## Ag2Cl6Ir in R-3
r2SCAN+D3(BJ) results
a-axis lattice constant: 6.579 Å
cell parameter along the c axis: 16.08 Å
density ρ: 5.128 g/cc
average nearest-neighbor distance: 2.410 Å

## triclinic NaH<sub>4</sub>O<sub>2</sub>I in P-1, triclinic, Cl<sub>I</sub> center, 1 out of 6
HSE results
a-axis lattice constant: 5.934 Å
unit-cell parameter b: 7.135 Å
cell parameter along the c axis: 7.068 Å
⟨d⟩ from the doped site to its 4 NNs: 2.425 Å
change in average atomic volume: -3.627 %

## Mn3O4 in I41/amd
HSE06+D3 results
remark: D3 may have made this false
a-axis lattice constant: 5.718 Å
cell parameter along the c axis: 9.407 Å
measured: a = 5.762, c = 9.439 Å (tetragonal)

## cubic Mg<sub>2</sub>FeH<sub>6</sub> in Fm-3m, cubic, external pressure of 10 GPa
GGA-PBEsol results
a-axis lattice constant: 6.133 Å
density ρ: 3.182 g/cc
average nearest-neighbor distance: 1.678 Å
shortest H–X distance (X in the first shell): 1.538 Å
distance from H to its farthest first-shell neighbor: 1.538 Å
relative volume change: -9.305 %
measured: Mg2FeH6 (Fm-3m) at ambient pressure: density 2.76 g/cm³; Mg2FeH6 (cubic, Fm-3m) at ambient pressure: a = 6.447 Å (powder, diffraction)

## rhombohedral ScRh<sub>3</sub>Si<sub>7</sub> in R-3c, rhombohedral, In<sub>Si</sub> center (9-fold site), 1 out of 28
r²SCAN results
a-axis lattice constant: 7.572 Å
cell parameter along the c axis: 19.68 Å
⟨d⟩ from the doped site to its 9 NNs: 2.698 Å
change in average atomic volume: 1.471 %

## hexagonal Sc<sub>5</sub>Ga<sub>3</sub> in P6<sub>3</sub>/mcm, hexagonal
optB88-vdW results
a-axis lattice constant: 8.058 Å
cell parameter along the c axis: 5.920 Å
measured: a = 8.067, c = 6.036 Å (Si3Mn5 type)

## monoclinic ordered Cd<sub>1.5</sub>Zn<sub>0.5</sub>SnO<sub>4</sub> in Pm, monoclinic
r²SCAN results
a-axis lattice constant: 5.453 Å
unit-cell parameter b: 3.163 Å
cell parameter along the c axis: 9.950 Å

## NbS<sub>3</sub>-I, Zr<sub>Nb</sub> center (site 2 of 2), Zr doping level: 12.5%
r2SCAN+D3(BJ) results
a-axis lattice constant: 4.974 Å
unit-cell parameter b: 6.781 Å
cell parameter along the c axis: 9.089 Å
⟨d⟩ from the doped site to its 8 NNs: 2.622 Å
change in average atomic volume: -0.189 %

## tetragonal Fe<sub>4</sub>CoGa in P4/mmm, tetragonal, Zn<sub>Ga</sub> center, 1 out of 4
r²SCAN results
a-axis lattice constant: 2.937 Å
cell parameter along the c axis: 8.283 Å
⟨d⟩ from the doped site to its 14 NNs: 2.673 Å
change in average atomic volume: -0.152 %

## ilmenite NiTiO3 in R-3, V substituting for Ti, 1 in 8
r²SCAN results
remark: not the ground state; doubtful
a-axis lattice constant: 5.011 Å
cell parameter along the c axis: 13.73 Å
⟨d⟩ from the doped site to its 6 NNs: 1.949 Å
change in average atomic volume: -0.505 %

## tetragonal Zn<sub>4</sub>O<sub>3</sub>S in I-42m, tetragonal
r²SCAN results
a-axis lattice constant: 4.782 Å
cell parameter along the c axis: 9.379 Å
density ρ: 5.288 g/cc
average nearest-neighbor distance: 2.023 Å
shortest S–X distance (X in the first shell): 2.270 Å
distance from S to its farthest first-shell neighbor: 2.270 Å

## 2H-CuAlO<sub>2</sub>
r²SCAN results
a-axis lattice constant: 2.843 Å
cell parameter along the c axis: 11.31 Å
density ρ: 5.138 g/cc
average nearest-neighbor distance: 1.875 Å
shortest Al–X distance (X in the first shell): 1.903 Å
distance from Al to its farthest first-shell neighbor: 1.903 Å
measured: a = 2.863, c = 11.314 Å; CuAlO2 (rhombohedral, R-3m): density 5.104 g/cm³ (X-ray)

## chalcopyrite CdSnAs<sub>2</sub>
HSEsol results
a-axis lattice constant: 6.079 Å
cell parameter along the c axis: 11.908 Å
measured: a = 6.093, c = 11.936 Å (chalcopyrite, 300 K)

## SnNb2O6 in C2/c, Zr substituting for Nb, 25% Zr
r²SCAN results
a-axis lattice constant: 17.10 Å
unit-cell parameter b: 4.957 Å
cell parameter along the c axis: 5.634 Å
⟨d⟩ from the doped site to its 6 NNs: 2.111 Å
change in average atomic volume: 1.728 %

## tetragonal ordered Hf<sub>0.8</sub>Zr<sub>0.2</sub>Mn in P4/mmm, tetragonal, treated as non-magnetic
GGA-PBEsol results
a-axis lattice constant: 3.119 Å
cell parameter along the c axis: 15.60 Å
density ρ: 11.82 g/cc
average nearest-neighbor distance: 2.699 Å

## rhombohedral ordered Si<sub>0.2</sub>Ge<sub>0.8</sub> in R-3m, rhombohedral, external pressure of 3 GPa
HSE results
a-axis lattice constant: 3.932 Å
cell parameter along the c axis: 48.12 Å
density ρ: 4.927 g/cc
average nearest-neighbor distance: 2.400 Å
shortest Si–X distance (X in the first shell): 2.380 Å
distance from Si to its farthest first-shell neighbor: 2.380 Å

## triclinic Ca<sub>3</sub>NiGa<sub>3</sub> in P-1, triclinic
GGA-PBEsol results
a-axis lattice constant: 4.113 Å
unit-cell parameter b: 5.864 Å
cell parameter along the c axis: 13.99 Å

## orthorhombic CN<sub>2</sub>OS<sub>2</sub> in P2<sub>1</sub>2<sub>1</sub>2<sub>1</sub>, orthorhombic, external pressure of 1 GPa
r2SCAN+D3(BJ) results
a-axis lattice constant: 4.061 Å
unit-cell parameter b: 9.289 Å
cell parameter along the c axis: 10.30 Å
density ρ: 2.053 g/cc
average nearest-neighbor distance: 1.407 Å
shortest O–X distance (X in the first shell): 1.466 Å

## corundum-type Mg<sub>4</sub>Ta<sub>2</sub>O<sub>9</sub>, ε<sub>biax</sub> = +3% in the (11-20) plane
GGA-PBEsol results
a-axis lattice constant: 5.249 Å
cell parameter along the c axis: 14.43 Å
density ρ: 5.973 g/cc
average nearest-neighbor distance: 1.973 Å
shortest O–X distance (X in the first shell): 1.904 Å
distance from O to its farthest first-shell neighbor: 2.261 Å
measured: unstrained Mg4Ta2O9 (Nb2Mn4O9 type, P-3c1): a = 5.17, c = 14.143 Å

## orthorhombic InGa<sub>2</sub>N<sub>3</sub> in Imm2, orthorhombic, ε<sub>biax</sub> = +2% in the (100) plane
GGA-PBEsol results
a-axis lattice constant: 3.239 Å
unit-cell parameter b: 10.08 Å
cell parameter along the c axis: 4.762 Å
density ρ: 6.330 g/cc
average nearest-neighbor distance: 2.002 Å
shortest In–X distance (X in the first shell): 2.142 Å

## chalcopyrite AgAlSe<sub>2</sub>
OFR2 results
a-axis lattice constant: 5.936 Å
cell parameter along the c axis: 10.938 Å
measured: a = 5.968, c = 10.77 Å (chalcopyrite, 298 K)

## tetragonal WPt<sub>5</sub> in P4/mmm, tetragonal
r²SCAN results
a-axis lattice constant: 2.764 Å
cell parameter along the c axis: 12.03 Å
density ρ: 20.95 g/cc
average nearest-neighbor distance: 2.748 Å
average bond length from W to its 12 closest atoms: 2.743 Å

## monoclinic In<sub>5</sub>Al<sub>2</sub>As<sub>4</sub>Sb<sub>3</sub> in Cm, monoclinic, Ga<sub>Al</sub> center (next to 3 As and 1 Sb), 1 out of 6
r²SCAN results
a-axis lattice constant: 7.575 Å
unit-cell parameter b: 4.373 Å
cell parameter along the c axis: 25.19 Å
⟨d⟩ from the doped site to its 4 NNs: 2.633 Å
change in average atomic volume: 0.050 %

## NaBa4Sb3O12 in Im-3m
revPBE results
a-axis lattice constant: 8.470 Å
measured: a = 8.221 Å (cubic)